elpasolite Cs2KLuF6 / r2SCAN / ⟨q_Bader⟩(Cs) 0.92 e / ⟨q_Bader⟩(K) 0.89 e / ⟨q_Bader⟩(Lu) 2.32 e / ⟨q_Bader⟩(F) -0.84 e
Ba3Ga4O9 in P-1, No. 2, (1 0 0) slab, O termination above Ba, Ba, O and O, from the bulk band edges / HSE06 / surface IP 5.8 eV
SrGaSbO5 in C2/c, No. 15 / r2SCAN / energy above the convex hull 0.0 meV atom⁻¹ / cohesive energy (E_coh) 4.94 eV atom⁻¹ / crystallographic density Dx 5.56 g/cm³ / formation enthalpy with spin-orbit coupling -2.261 eV atom⁻¹
MnPS3 in C2/m, No. 12 / HSEsol / lattice parameter a 6.015 Å / cell length b 10.421 Å / c 6.998 Å / β 106.37 degrees; vs lab value: a = 6.077, b = 10.524, c = 6.796 Å (on the paper's own axes)
Ag3BO3 in R-3c / r2SCAN / calculated Eg 1.2 eV
La2Rh4NiAs3 in P-4m2, No. 115 / PBEsol / total magnetic moment per atom 0.1 μB/atom
NaBiZnTe3 in P21/m, No. 11 / r²SCAN+rVV10 / energy above the convex hull 64 meV atom⁻¹ / cohesive energy (E_coh) 2.69 eV atom⁻¹ / crystallographic density Dx 5.89 g/cm³ / formation enthalpy with spin-orbit coupling -0.498 eV atom⁻¹
Ga2SbAs in Pmn21, (110) surface / r2SCAN / surface energy per unit area 0.5 J/m2
O60Al40 glass, Mo substituting for Al (MoAl) / HSE06 (remark: this method missed its lab check; a learned potential made the glass; often inside a band) / σ of the vertical level E − EV over sites, q = +2 → +3 0.29 eV
Sr2HfPbO6 in P21/c, No. 14, (0 1 0) slab, t_film = 8.8 Å / TASK / surface EA 3.6 eV
Ru5ZnAl6 in Immm, No. 71 / r2SCAN / N_4d(EF) of Ru in states/(eV·Ru atom) 0.34 / N_3d(EF) of Zn in states/(eV·Zn atom) 0.008 / N_3p(EF) of Al in states/(eV·Al atom) 0.11
In2RhS4 in Imma, No. 74 / r2SCAN / electric field gradient Vzz at Rh 0.86 ×10²¹ V/m² / ηQ(Rh) 0.77